Simulation summary

According to r²SCAN + SOC, monoclinic AuKPS₂Se [#12] has a r2SCAN gap with the coupling of 1.60 eV. According to DFT (r2SCAN), triclinic Cu₃FO₃ [#2] has a formation energy of -0.8 eV per atom. According to PET-OMat-S (machine-learned potential), tetragonal InV₂ [#139] (+1.5% strain applied along the [001] axis) has an energy relative to the unstrained cell of 1.858 meV/atom and a uniaxial stress, positive in tension of 2.442 GPa. At the r²SCAN with HSE06 band edges level, Tb on Rb's site in Rb2TbYO4 [P-3m1] shows an emission width at 300 K (hole capture at charge +1) of 0.66 eV. According to DFT (r2SCAN), orthorhombic Ag₂AuBa₂ [#38] has a width of hyperbolic range of 0.00 eV and a mean interband ε2 from 800 to 2500 nm of 28. According to r²SCAN with HSE06 band edges, a substitutional antimony impurity at the germanium site (SbGe) in hexagonal Ca₃Ge₄ [#176] (12i, frac. coords. 0.09 0.35 0.1, growth conditions minimizing the defect's E_form) has a formation energy with Fermi level in mid gap of 0.64 eV. At the RPBE level, orthoferrite FeO₃Yb shows a net magnetic moment of 0.1 μB per atom. As measured, FeO3Yb (Pnma) has a saturation moment per atom of 0.009 μB (orthoferrite, in a saturating field, weak ferromagnetic moment of canted antiferromagnet). At the DFT (r2SCAN) level, tetragonal AsBOV [#129] (remark: elastically unstable) shows a density of 4.63 g/cm³. According to r²SCANh, γ-In2Se3 [P61] has a theoretical band gap of 2.1 eV. Experimentally, In2Se3 (P61) has a band gap of 2.0 eV (γ, approximate). According to DFT (r2SCAN), monoclinic Cu₆InRh₃Sn₂ [#12] has a lattice constant a of 9.496 Å, a lattice constant b of 5.393 Å, a lattice constant c of 6.663 Å, a density of 10.15 g/cm³, a mean distance to the nearest neighbour of 2.689 Å and a β of the conventional cell of 91.24 °. According to DFT (r2SCAN), monoclinic ordered Sr₀.₂₅Ca₀.₇₅HfO₃ [#6] (remark: signs depend on the cell's orientation) has an ions' part of the Pockels coefficient (r11) of -0.68 pm/V, an ions' part of the Pockels coefficient (r62) of 0.44 pm/V, an ions' part of the Pockels coefficient (r42) of -0.30 pm/V, an ions' part of the Pockels coefficient (r31) of 0.20 pm/V, an ions' part of the Pockels coefficient (r53) of 0.19 pm/V and an ions' part of the Pockels coefficient (r51) of -0.19 pm/V. According to r²SCAN+D3(BJ), triclinic C₂₈H₁₄F₂N₄ [#2] has a density of 1.461 g/cm³, a mean distance to the nearest neighbour of 1.183 Å, a lattice constant a of 7.084 Å, a lattice constant b of 7.956 Å, a lattice constant c of 9.856 Å and a mean distance from the F site to its first shell of neighbours of 1.326 Å. According to DFT (r2SCAN), rhombohedral BLa₂Ni₆ [#166] has an absorption of a small sphere in water (400 to 700 nm) of 11 μm²/μm³ and an absorption of a small sphere in water (700 to 1350 nm) of 3.9 μm²/μm³. According to DFT (r2SCAN), the 193Ir Mössbauer spectrum of Mg2Ir3P [R-3m] has an isomer shift against Ir metal (Ir) of 0.14 mm/s. According to r²SCAN+U, triclinic FeO₄V [#2] has a density of 3.09 g/cm³ and an energy above competing phases of 20 meV/atom. Experimentally, FeO4V (phase not stated) has a density of 3.65 g/cm³ (crystalline phase). At the DFT (r2SCAN) level, tetragonal BaGa₂PdPt [#129] shows a mean Bader charge (Ba) of 1.29 e, a mean Bader charge (Pd) of -0.71 e, a mean Bader charge (Pt) of -1.33 e and a mean Bader charge (Ga) of 0.37 e. At the HSE06 + SOC level, holes in Hf2Pt2AlSb [I-42d] shows a Seebeck coefficient at 300 K (doping 1e+18 per cm³) of 569 μV/K, a Seebeck coefficient at 300 K (doping 1e+19 per cm³) of 372 μV/K, a Seebeck coefficient at 300 K (doping 1e+20 per cm³) of 184 μV/K and a Seebeck coefficient at 300 K (doping 1e+21 per cm³) of 51 μV/K. At the DFT (r2SCAN) level, rhombohedral As₃CsHf₂O₁₂ [#167] shows a gap slope with pressure of 56.9 meV/GPa, a theoretical gap slope with log volume of -5.02 eV, a theoretical least direct gap slope with log volume of -5.02 eV and a hydrostatic bulk modulus of 88.2 GPa. At the Stillinger-Weber (force field) level, Cd2Zn4STe2Se3 [Cm] (-3% biaxial strain in the (001) plane) shows a volume of 25 Å³ per atom. At the DFT (r2SCAN) level, monoclinic Al₅Cu₂Ir₂Ni [#8] (-1.5% equibiaxial strain in (010)) shows a volume of 14 Å³ per atom. At the PBE0 level, rhombohedral C₂CaK₂O₆ [#166] shows a bulk modulus of 45 GPa. Measurements on C2CaK2O6 (R-3m) find a bulk modulus of 48.8 GPa (single crystal, 298 K, single-crystal synchrotron XRD in helium to 6 GPa). According to DFT (r2SCAN), tetragonal Ca₄In₂N [#141] has a shear modulus of 36.4 GPa, a Young's modulus of 87.0 GPa, a Poisson ratio of 0.20, a density of 3.86 g/cm³, a hydrostatic bulk modulus of 47.6 GPa and a universal anisotropy index of 0.23. When Ca4In2N (tetragonal) is measured, the density is 3.82 g/cm³ (X-ray density from lattice parameters). According to HSEsol, hexagonal NbS [#194] (wurtzite starting geometry) (remark: doubtful) has a density of states within about 0.2 eV of the Fermi level of 0.777 states/eV per atom. At the r²SCAN with hybrid band edges level, GaN covered by amorphous LaPO₄ (remark: a learned potential made the glass; this method failed a lab check: barrier for electrons) shows an electron barrier of 3.285 eV. At the hybrid DFT (HSE06) level, tetragonal AgBi₂O₄ [#130] shows a theoretical band gap of 1.8 eV. At the hybrid DFT (HSE06) level, r-BN [R3m] (+2% uniaxial strain along [11-20], other dimensions held) shows a theoretical smallest direct gap of 6.021 eV. As measured, BN (hexagonal layered, P63/mmc) has a smallest direct gap of 6.36 eV (film, 300 K, photocurrent excitation spectroscopy). According to DFT (r2SCAN), Ca3LaIr [C2/m] has a cohesive energy with spin-orbit coupling of 3.62 eV/atom. According to DFT (r2SCAN), rhombohedral Ca₃MgSc₃Se₈ [#166] has a plasma frequency of 2.30 eV, a rms Fermi velocity of 4.36 ×10⁵ m/s, a resistivity times mean free path of 40.9 ×10⁻¹⁶ Ω m², a lowest plasma frequency of 2.15 eV, a highest plasma frequency of 2.37 eV and a resistivity times mean free path along best axis of 39.2 ×10⁻¹⁶ Ω m². At the DFT (r2SCAN) level, orthorhombic CoNbNiRh [#47] shows a mean Bader basin volume (Nb) of 12.1 Å³, a mean Bader basin volume (Co) of 11.7 Å³, a mean Bader basin volume (Ni) of 11.9 Å³ and a mean Bader basin volume (Rh) of 15.8 Å³. According to DFT (r2SCAN), a (001)-oriented orthorhombic GeO₄Ra₂ surface [#62] has a surface energy of 0.6 J/m². At the r²SCAN+rVV10 level, Tl2PbIn2Cl6 [C2/m] shows a quadrupole coupling size (In) of 79.5 MHz and a highest NQR line (In) of 12.2 MHz. According to DFT (r2SCAN), monoclinic Au₄In₂Sr₃ [#12] has a nearest neighbours (Au–In) of 2.77 Å and a nearest neighbours (Sr–Au) of 3.19 Å.